First-principles data

* Na3VO2(HIO6)·5H2O (P-1): HSE06 hybrid DFT computed least direct gap 4.57 eV, computed band gap with spin-orbit coupling 4.57 eV, computed least direct gap with spin-orbit coupling 4.57 eV
* RbH2PO4·H2O (P2_1/c), holes: r²SCAN+SOC (remark: The holes are so heavy that they may hop rather than move in bands, which the calculation assumes) highest power factor over relaxation time (300 K) 2.1 ×10¹⁰ W/(m K² s), highest power factor over relaxation time (600 K) 2.3 ×10¹⁰ W/(m K² s), highest power factor over relaxation time (900 K) 2.7 ×10¹⁰ W/(m K² s)
* SrPd2Al2 (I4/mmm): DFT (PBEsol) shear modulus 20 GPa, Young's modulus 55 GPa
* Y2Mo3O12 (P-42_1m): r2SCAN meta-GGA energy of formation -2.72 eV per atom
* Mn3GeN (Pm-3m): r2SCAN meta-GGA unscreened plasma energy of free electrons 4.00 eV, lowest plasmon 15.76 eV, plasmonic quality −ε1/ε2 at 633 nm 0.01, sunlight absorbed by an opaque piece 44 %, daylight through a 10 nm film 27 %, mean interband ε2 from 800 to 2500 nm 28
* ScOBr (Pmmn): r²SCAN+rVV10 gap slope with pressure 38.9 meV/GPa, computed gap slope with log volume -1.11 eV, computed least direct gap slope with log volume -0.15 eV, hydrostatic bulk modulus 28.7 GPa
* GdPd2In (Immm): DFT (PBEsol) volume 19.1 Å³ per atom [observed: GdPd2In (Fm-3m): volume = 19.27 Å³/atom (diffraction)]
* As2O5 (P4_12_12): r²SCAN+rVV10 volume 12.1 Å³ per atom [observed: As2O5 (P212121): volume = 12.07 Å³/atom (diffraction)]
* C14H14O3 (P2_1): r²SCAN+rVV10 mean electron mass 8.90 electron masses
* hexagonal Laves phase Be2W: HSE12s+SOC density of states within about 0.4 eV of the Fermi level 0.160 states/eV per atom
* CaCo3(CO3)4 (P1): r²SCAN+U and HSE06 largest longitudinal e 0.49 C/m², largest longitudinal d 7.5 pC/N, largest shear d 17.6 pC/N, size of hydrostatic d 0.9 pC/N, largest longitudinal g 86.0 mV m/N, largest thickness coupling k2 1.4 %
* K2BeSnS4 (I-4): r²SCAN+rVV10 nearest neighbours (Be–S) 2.13 Å, nearest neighbours (Sn–S) 2.41 Å, nearest neighbours (K–S) 3.11 Å